NaBC2O6 (P-4m2)
functional: HSE06
total magnetic moment per atom: 0.00 μB/atom

cubic SrCl2
functional: PBEsol
computed direct gap Eg,dir: 5.351 eV
experimental value: band gap 7.5 eV (Cl K and L2)

CuAu-ordered Ga2PAs (P-4m2, No. 115)
functional: GW (G0W0@PBE)
computed direct gap Eg,dir: 1.658 eV
experimental value: GaP0.5As0.5 (alloy, F-43m): smallest direct gap 2.04 eV (polycrystal, 1e+17 carriers per cm³, 300 K, electroreflectance)

NbRu3Al2 (P-3m1, No. 164)
functional: r2SCAN
density of states N(E) averaged over approximately EF ± 0.2 eV: 0.427 states/eV per atom
Drude plasma energy ħω_p averaged over directions: 3.832 eV
free-carrier plasma energy in the ab plane: 3.942 eV
c-axis Drude plasma frequency: 3.602 eV
direction-averaged ρλ: 15.50 10⁻¹⁶ Ω m²
resistivity–mean free path product in the basal plane: 14.82 10⁻¹⁶ Ω m²